Crystal; Space group; Case; Theory; Remark; Magnetic moment per atom [μB per atom]; measured
CsCuNpS3; Cmcm; -; r2SCAN+rVV10; -; 0.50; -
Ag3K2F8; P4/mmm; -; r²SCAN; -; 0.00; -
Fe2CrAs6; P2/m; -; r²SCAN; -; 0.00; -
Nb3Ta3Mg3O11; P3m1; -; r²SCAN; -; 0.00; -
Ru2DyB; P6222; -; r²SCAN; 4f moments left out; 0.00; -
Mg2EuSb2; P-3m1; -; r2SCAN+D3; in its own antiferromagnetic order; 0.00; saturation moment per atom = 1.4 μB (trigonal CaAl2Si2-type, single crystal, in a saturating field, 1.8 K, isothermal magnetization up to 5.5 T)
NpCsCl6; R-3m; -; r2SCAN+rVV10; -; 0.00; -
NbSe2; P63/mmc; -; r2SCAN+rVV10; -; 0.00; -
CoFeHf2; P4/mmm; -; r²SCAN; -; 0.29; -
alpha-NiMoO4; C2/m; +2.4% biaxial strain in the (100) plane; optB88-vdW; -; 0.33; -
CrLuY2O; P4/mmm; at 15 GPa; r²SCAN; -; 0.70; -
CdGaBO4; Pnma; -; HSE06; -; 0.00; -
AuCoO2; R-3m; -; r2SCAN+U; -; 0.00; -
DyNiZn; P-62m; -; r²SCAN; 4f moments left out; 0.00; -
AlLaSi2; P-3m1; -; r²SCAN; -; 0.00; -
ordered Mg0.5Cd0.5NpO4; Cmmm; -; r²SCAN; -; 0.00; -
double perovskite TaFeCa2O6; -; -; r2SCAN+U; -; 0.00; -
thiospinel Cr2MnS4; -; -; r²SCAN; -; 0.86; saturation moment per atom = 0.171 μB (spinel, canted Yafet-Kittel spin structure)
Mn2Cs3Cl7; I4/mmm; -; r2SCAN+U+rVV10; -; 0.00; -
Na2MoBr6; R-3; -4.5% uniaxial strain along [11-20]; HISS; -; 0.22; -
MnPd4Pt; C2/m; +1% biaxial strain in the (001) plane; GGA-PBEsol; -; 0.00; -
Li4AlOsO6; C2; -; r²SCAN; -; 0.00; -
ScSbTe3; R3m; -; HSE06+D3; -; 0.00; -
LiMnO5P; P-1; -; r2SCAN+U; -; 0.00; -